- sodium zinc phosphate in P2_1/c, fluorine substitutional on oxygen, site 4e at 0.42 0.17 0.07, in the growth that favours it most: r2SCAN with HSE06 band edges formation energy with Fermi level at valence band top (charge +1) -2.27 eV, formation energy with Fermi level at valence band top (charge 0) 2.47 eV, formation energy with Fermi level at valence band top (charge -1) 5.68 eV
- SnBeSb2 in I-42d: r2SCAN+rVV10 (remark: without LO-TO splitting) highest zone-center phonon frequency 491 cm-1
- UCr2Rb2Te6 in C2/m: r2SCAN+rVV10 nearest neighbours (Cr–Te) 2.78 Å, nearest neighbours (U–Te) 3.04 Å, nearest neighbours (Rb–Te) 3.60 Å
- Ru2ZrAl in Fm-3m: r²SCAN volume 15.3 Å³/atom
- ZnIn2S4 in R3m: r2SCAN+rVV10 calculated least direct gap 0.55 eV; vs experiment: ZnIn2S4 (hexagonal, P63mc): band gap = 2.5 eV (powder, 300 K, UV-Vis diffuse reflectance)
- Ti3Mo2Ru2 in R-3m, (0001) surface: r²SCAN surface energy 2.80 J/m2
- VAlLiF6 in P-31c: r2SCAN+U quadrupole coupling size (Al) 1.40 MHz, highest NQR line (Al) 0.421 MHz, field gradient Vzz (V) 1.31 ×10²¹ V/m², field gradient's asymmetry (V) 0.00, quadrupole coupling size (V) 1.65 MHz, highest NQR line (V) 0.354 MHz
- MnLiNaCl6 in P312: r2SCAN+U net magnetic moment 0.33 μB/atom